Q: What does r2SCAN+D3(BJ) give for RaIn₂Br₆ [R3, no. 146]?
A: The unit cell dimension a is 7.329 Å, the c is 23.21 Å, the crystal density is 4.314 g/cm^3, the mean nearest-neighbour (NN) spacing is 2.663 Å and the average distance between In and its 4 nearest neighbours is 2.620 Å.

Task: estimate the HSE06+D3 result for Sr2CaBr6 [C2/m] (+0.75% uniaxial strain along [001]).
Answer: unit cell dimension a 17.47 Å, b-axis length 4.530 Å, c 7.912 Å, crystal density 3.685 g/cm^3, mean nearest-neighbour (NN) spacing 2.972 Å and shortest center-to-vertex distance in the Ca coordination polyhedron 2.917 Å

Q: What does DFT (PBEsol) give for cubic SrVO₃ [Pm3̄m, no. 221]?
A: The unit cell dimension a is 3.816 Å, the crystal density is 5.575 g/cm^3, the mean nearest-neighbour (NN) spacing is 2.066 Å, the shortest center-to-vertex distance in the O coordination polyhedron is 1.908 Å and the longest O–X distance (X = first-shell neighbor) is 1.908 Å.
Experimentally, SrVO3 (Pm-3m) has a = 3.842 Å (cubic perovskite, powder X-ray diffraction).

Task: estimate the HSE06 hybrid DFT result for Mg₂AsP₇ [P1, no. 1] (uniaxial [001] strain of -3%).
Answer: unit cell dimension a 5.172 Å, b-axis length 5.233 Å, c 7.360 Å, crystal density 2.870 g/cm^3, mean nearest-neighbour (NN) spacing 2.265 Å and shortest center-to-vertex distance in the Mg coordination polyhedron 2.582 Å

Task: estimate the r2SCAN meta-GGA result for hafnium incorporated on the yttrium sublattice (HfY) (next to 4 Al and 4 Zn) in Y₄ZnAl₃ [P4/mmm, no. 123] (doped with 25% hafnium).
Answer: unit cell dimension a 3.463 Å, c 14.57 Å, mean dopant-site bond length (CN = 8) 2.886 Å and volume change per atom -5.947 %

Task: estimate the r2SCAN+rVV10 result for ZnCN₂ [R3̄m, no. 166] (uniaxial [11̄00] strain of -1%).
Answer: unit cell dimension a 3.201 Å, c 14.04 Å, crystal density 4.186 g/cm^3, mean nearest-neighbour (NN) spacing 1.459 Å, shortest center-to-vertex distance in the N coordination polyhedron 1.228 Å and longest N–X distance (X = first-shell neighbor) 1.228 Å

Q: What does r2SCAN meta-GGA give for Ga₄AsBi₃ [R3m, no. 160]?
A: The unit cell dimension a is 4.376 Å, the c is 42.92 Å, the crystal density is 6.866 g/cm^3 and the mean nearest-neighbour (NN) spacing is 2.635 Å.

Q: What does r2SCAN meta-GGA give for Ce15B8N25 [R-3c]?
A: The unit cell dimension a is 14.226 Å and the c is 20.911 Å.
As measured, it has a = 14.5, c = 21.155 Å (diffraction).

Task: estimate the r2SCAN meta-GGA result for Ag₅FBr₄ [I4/mmm, no. 139].
Answer: unit cell dimension a 9.307 Å, c 5.474 Å, crystal density 6.149 g/cm^3 and mean nearest-neighbour (NN) spacing 2.592 Å

Q: What does r2SCAN+D3(BJ) give for MoW3S8 [Imm2] (-1% uniaxial strain along [100])?
A: The unit cell dimension a is 3.138 Å, the b-axis length is 24.78 Å, the c is 5.502 Å, the crystal density is 7.017 g/cm^3, the mean nearest-neighbour (NN) spacing is 2.398 Å and the shortest center-to-vertex distance in the W coordination polyhedron is 2.398 Å.

Task: estimate the r2SCAN meta-GGA result for Ta₃ZnN [Cmcm, no. 63] (P = 6 GPa).
Answer: unit cell dimension a 3.147 Å, b-axis length 10.65 Å, c 8.245 Å, crystal density 14.95 g/cm^3, mean nearest-neighbour (NN) spacing 2.243 Å and shortest center-to-vertex distance in the Zn coordination polyhedron 2.601 Å

Q: What does r2SCAN+D3(BJ) give for As substituting for S (next to 2 Mo and 1 V) in ZrMo2VS8 [Pmm2] (1 in 16)?
A: The unit cell dimension a is 3.276 Å, the b-axis length is 11.89 Å, the c is 5.740 Å, the mean dopant-site bond length (CN = 3) is 2.522 Å and the volume change per atom is -0.424 %.